DFT results

When I4/mcm SrS2(001) on Pm-3m BaSnO3(110), fit 4 is calculated with r2SCAN+rVV10 with HSE06 band edges, the valence offset (film less substrate) is 2.87 eV and the conduction offset (film less substrate) is 2.66 eV.

When In4AgSc5 (P4/mmm, no. 123) is calculated with r2SCAN, the electrons per atom (filled shells, In 5p) is 2.5 and the band centre from the Fermi level (filled shells, In 5p) is -2.54 eV.

We ran r2SCAN on In3Pd2RhY3 (P-62m, no. 189) and found that its formation energy is -0.9 eV per atom.

When Li10Rh2H7 (P-3m1) is calculated with PBEsol, the volume is 9 Å³ per atom.

We ran rVV10 on 2H-tin disulfide (P-3m1, no. 164) (under biaxial strain of +1.6% in the (10-10) plane) and found that its lowest optical phonon at the zone centre (negative if imaginary) is 172.2 cm⁻¹.

We ran r2SCAN on KZn4AsP2 (R-3m) and found that its rms displacement at 298 K (K, c) is 0.128 Å, its rms displacement at 298 K (K, perpendicular to c) is 0.134 Å, its rms displacement at 298 K (Zn, c) is 0.150 Å, its rms displacement at 298 K (Zn, perpendicular to c) is 0.125 Å, its rms displacement at 298 K (As, c) is 0.125 Å and its rms displacement at 298 K (As, perpendicular to c) is 0.118 Å.

We ran HSE06 with spin–orbit coupling on p-type carriers in ZnAg2O4 (I41/a, no. 88) and found that its highest power factor over relaxation time (300 K) is 22 ×10¹⁰ W/(m K² s), its highest power factor over relaxation time (600 K) is 26 ×10¹⁰ W/(m K² s) and its highest power factor over relaxation time (900 K) is 26 ×10¹⁰ W/(m K² s).

When a V (110)/Ti2N (111) stack is calculated with r2SCAN+rVV10, the work of separation is 3.94 J/m², the work of adhesion (at most twice the metal's surface energy) is 3.94 J/m², the contact angle is 69.7 degrees and the spacing is 1.18 Å.

When CrHo2O5 (C2/c, no. 15) is calculated with r2SCAN+U, the bulk modulus is 86 GPa.

We ran r2SCAN on V4Ta2Ge3N3 (C2/c, no. 15) and found that its mean Bader charge (Ta) is 1.59 e, its mean Bader charge (V) is 1.22 e, its mean Bader charge (Ge) is -0.90 e and its mean Bader charge (N) is -1.80 e.

When SnLa3O (Pm-3m, no. 221) is calculated with r2SCAN, the electron phonon coupling lambda is 0.77, the three lowest branches share of lambda is 28 %, the superconducting temperature is 4.2 K, the superconducting temperature anisotropic is 4.3 K, the superconducting temperature by McMillan's formula is 4.5 K and the superconducting temperature by Allen and Dynes formula is 4.7 K.

When InBiS2 (P21/m, no. 11) is calculated with r2SCAN, the shear modulus is 15 GPa and the Young's modulus is 41 GPa.

We ran r2SCAN+U on UPO5H (Cmce, no. 64) and found that its hole mass (along b) is 39 m_e.

When Ti3IrS6 (R-3) is calculated with r2SCAN, the computed band gap with spin-orbit coupling is 0.00 eV.

We ran LDA on In2AlP3 (P6322, no. 182) and found that its density of states within about 0.4 eV of the Fermi level is 0.332 states/eV per atom and its highest zone-centre vibration of the computed cell is 301.6 cm⁻¹.

We ran r2SCAN+rVV10 with HSE06 band edges on a Fd-3m LaPt2 (100)/F-43m BeTe (100) stack, fit 2 (remark: this method failed a lab check: a barrier's change between two metals on one substrate) and found that its electron barrier is 1.02 eV and its hole barrier is 1.37 eV.

We ran r2SCAN with HSE06 band edges on H at an interstitial site in SrO3 (Aea2, no. 41) and found that its transition level above valence band (0/-1) is 0.80 eV and its transition level below conduction band (0/-1) is 3.68 eV.

When Ga4CdAs4S (R3m, no. 160) is calculated with HSE06+D3, the computed band gap is 1.5 eV.

We ran HSE06 on Ta3VPt8Ni4 (I222) and found that its computed band gap is 0.0 eV.

We ran PBEsol on SnAg2Ni2Sb (P4mm, no. 99) and found that its lowest optical phonon at the zone centre (negative if imaginary) is 69.83 cm⁻¹.

When sulvanite VCu3S4 (P-43m, no. 215) is calculated with rev-vdW-DF2, the lattice constant a is 5.368 Å. When it is measured, a = 5.37 Å (cubic, P-43m cell).

When an Al vacancy defect in Al3GaP4 (P-43m, no. 215) is calculated with HSE06, the zero phonon line (hole capture at charge -2) is 1.31 eV, the relaxation energy (hole capture at charge -2) is 0.25 eV, the mean phonon energy (hole capture at charge -2) is 29 meV and the emission peak if radiative (hole capture at charge -2) is 1.06 eV.

When TaW3Mo8 (Immm) is calculated with r2SCAN, the states at the Fermi level is 0.47 per eV per atom.

We ran r2SCAN on K4Mo5O15(SeO3)2·2H2O (C2) and found that its volume is 15 Å³ per atom. In the lab, K4Mo5O15(SeO3)2·2H2O (C2) shows a volume of 14.45 Å³/atom (293 K, diffraction).